In the lab, SrTiO3 (I4/mcm) shows a volume of 11.84 Å³/atom (diffraction). With HSE06, we obtain for tetragonal SrTiO₃ a mean atomic volume of 11.8 Å³ per atom.

Calculations on Ni₂Ir₃Zn₃ (space group Cmmm) with r2SCAN yield a mean atomic volume of 13.0 Å³ per atom.

Calculations on Nb₆Ga₅Ge₂Si₅ (space group Pmma) with r2SCAN yield a mean atomic volume of 15.6 Å³ per atom.

Calculations on BaCeI₂Br₂ (space group C2/c) with r2SCAN+U yield a mean atomic volume of 38.4 Å³ per atom.